## MnNiAs<sub>4</sub> (P2/m)
r2SCAN results
mean Bader charge (Mn): 0.80 e
mean Bader charge (Ni): 0.14 e
mean Bader charge (As): -0.23 e

## Sm<sub>2</sub>O<sub>2</sub>(CN<sub>2</sub>) (P-3m1), zirconium substituting for samarium, in the growth environment that most promotes this defect
r2SCAN with HSE06 band edges results
formation energy with Fermi level at valence band top (charge +1): -2.00 eV
formation energy with Fermi level at valence band top (charge 0): 2.16 eV
formation energy with Fermi level at valence band top (charge -1): 7.09 eV

## Fm-3m Al(100) contact to P4/nmm LiOH(001)
r2SCAN+rVV10 with HSE06 band edges results
remark: this method failed a lab check: a barrier's change between two metals on one substrate
electron barrier: 3.88 eV
hole barrier: 2.31 eV

## CuTi2O2(PO4)2 (P21/c)
r2SCAN results
field gradient Vzz (Cu): -16.9 ×10²¹ V/m²
field gradient's asymmetry (Cu): 0.06
quadrupole coupling size (Cu): 89.7 MHz
highest NQR line (Cu): 44.9 MHz
field gradient Vzz (Ti): -3.29 ×10²¹ V/m²
field gradient's asymmetry (Ti): 0.78

## BaMg<sub>13</sub> (Fm-3c)
r2SCAN results
elastic constant (C11): 78.0 GPa
elastic constant (C12): 11.5 GPa
elastic constant (C44): 21.3 GPa

## Au<sub>4</sub>Zn<sub>2</sub>In (Cmcm)
r2SCAN results
interband ε2 (0.5 eV): 152
interband ε2 (0.75 eV): 73
interband ε2 (1 eV): 39
interband ε2 (1.25 eV): 29
interband ε2 (1.5 eV): 28
interband ε2 (2 eV): 18

## sulvanite-type Cu<sub>3</sub>VSe<sub>4</sub>, bromine substituting for selenium, in the growth environment that most promotes this defect
r2SCAN with HSE06 band edges results
formation energy with Fermi level in mid gap: 1.06 eV

## Sr2Ir3Sn (R-3m)
r2SCAN results
mean Bader basin volume (Sr): 16.7 Å³
mean Bader basin volume (Ir): 23.4 Å³
mean Bader basin volume (Sn): 19.2 Å³

## Ba<sub>3</sub>Zn<sub>3</sub>Ge<sub>2</sub> (Cmcm)
r2SCAN results
absorption of a small sphere in water (400 to 700 nm): 19 μm²/μm³
absorption of a small sphere in water (700 to 1350 nm): 5.7 μm²/μm³

## AgCd<sub>2</sub>GaS<sub>4</sub> (I-42m), electrons
HSE06 + SOC results
Seebeck coefficient at 300 K (doping 1e+18 per cm³): -278 μV/K
Seebeck coefficient at 300 K (doping 1e+19 per cm³): -110 μV/K
Seebeck coefficient at 300 K (doping 1e+20 per cm³): -29 μV/K

## CaPtSi2 (Cmcm)
r2SCAN results
unscreened plasma energy of free electrons: 3.83 eV
least unscreened plasma energy over polarisations: 2.77 eV
lowest plasmon: 16.37 eV
sunlight absorbed by an opaque piece: 48 %
daylight through a 10 nm film: 35 %
width of hyperbolic range: 0.00 eV

## bilayer TiTaS4
r2SCAN+rVV10 results
remark: this method failed a lab check: work of separation
work of separation: 0.339 J/m²

## Hf<sub>2</sub>TiPd<sub>9</sub> (P4/mmm)
r2SCAN results
site moments (Ti): 0.34 μB

## NF<sub>3</sub>·HF (P-1)
r2SCAN+rVV10 results
energy of formation: -0.9 eV per atom

## In<sub>2</sub>GeF<sub>6</sub> (P-3m1)
HSE06 results
calculated least direct gap: 4.67 eV
calculated band gap with spin-orbit coupling: 4.49 eV

## amorphous Si41H32C27 at 2.045 g/cm³
r2SCAN+rVV10 results
remark: a learned potential made the glass
Young's modulus: 100.172 GPa
mean bond length: 1.967 Å
formation energy: 0.081 eV/atom
pressure: -1.843 GPa

## body-centered cubic Nb, (110) plane strained biaxially by -0.8%
rev-vdW-DF2 results
volume: 18 Å³ per atom
observed: unstrained Nb (Im-3m): volume = 18.07 Å³/atom (diffraction)

## Al<sub>3</sub>B<sub>4</sub>Sb<sub>5</sub>As<sub>2</sub> (Imm2)
PBEsol results
density of states within about 0.4 eV of the Fermi level: 0.101 states/eV per atom

## Ca<sub>6</sub>N<sub>2</sub>Te<sub>3</sub> (R-3c)
r2SCAN+rVV10 results
vibrational free energy (50 K): 36 meV/atom
vibrational free energy (100 K): 33 meV/atom
vibrational free energy (200 K): 15 meV/atom
vibrational free energy (298 K): -13 meV/atom
vibrational free energy (600 K): -141 meV/atom
vibrational free energy (1000 K): -369 meV/atom

## NiSc<sub>3</sub>I<sub>3</sub> (P2<sub>1</sub>/m)
HSE06 results
calculated band gap with spin-orbit coupling: 0.00 eV

## Ir<sub>2</sub>O<sub>3</sub> (R-3c)
r2SCAN results
calculated band gap: 1.3 eV

## NH<sub>4</sub>GaF<sub>4</sub> (I4/mcm), holes
HSE06 + SOC results
Seebeck coefficient at 600 K (doping 1e+18 per cm³): 779 μV/K
Seebeck coefficient at 600 K (doping 1e+19 per cm³): 581 μV/K

## Cu<sub>2</sub>C<sub>4</sub>N<sub>2</sub>H<sub>4</sub>IBr (P1)
PBEsol+D3 results
remark: doubtful
mean electron mass: 2.25 electron masses

## Sr<sub>2</sub>MgAlIn<sub>2</sub> (Cm), uniaxial ε_[010] = +2.25%, ε<sub>⊥</sub> = 0
r2SCAN results
lowest optical phonon at the zone centre (negative if imaginary): 64.11 cm⁻¹

## calcite-type NaNO<sub>3</sub>
HSE06 results
electronic permittivity: 2.17
refractive index: 1.47
birefringence: 0.216
reflectance below the gap: 0.037
electronic polarisability: 4.09 Å³ per formula unit
observed: refractive index = 1.5 (nitratine, at 589 nm, mean refractive index), size of the birefringence = 0.25 (calcite type, single crystal, optically negative)

## La<sub>2</sub>SH<sub>4</sub> (R-3m)
LDA results
mean electron mass: 0.63 electron masses

## ordered Cd<sub>0.4</sub>Zn<sub>0.6</sub>Se (R3m)
r2SCANh results
calculated smallest direct gap: 1.804 eV

## AcTiO<sub>3</sub>Cl (C2/m)
r2SCAN results
electron density of states mass: 14 m_e
effective density of conduction states at 300 K: 1.4e+21 per cm³
distance to the next conduction band: 0.13 eV
hole mass: 5.5 m_e
hole density of states mass: 11 m_e
effective density of valence states at 300 K: 8.7e+20 per cm³

## La<sub>2</sub>ScRh<sub>4</sub>Sb<sub>3</sub> (P-4m2)
r2SCAN results
electrons per atom (filled shells, La 5d): 2.1
band centre from the Fermi level (filled shells, La 5d): -2.40 eV
electrons per atom (filled shells, La 4f): 0.2
band centre from the Fermi level (filled shells, La 4f): -1.83 eV
electrons per atom (filled shells, Sc 3d): 1.8
band centre from the Fermi level (filled shells, Sc 3d): -2.26 eV

## In<sub>3</sub>AlNAs<sub>3</sub> (Cm)
PBEsol results
energy of formation: -0.1 eV per atom

## AuScS<sub>2</sub> (R-3m), 600 K
r2SCAN results
median free path (heat carriers): 12 nm
median speed (heat carriers): 2.3 km/s
median lifetime (heat carriers): 6.7 ps

## CuTa<sub>2</sub>Te<sub>4</sub> (Pm)
r2SCAN results
electrons per atom (filled shells, Te 5p): 4.3
band centre from the Fermi level (filled shells, Te 5p): -3.34 eV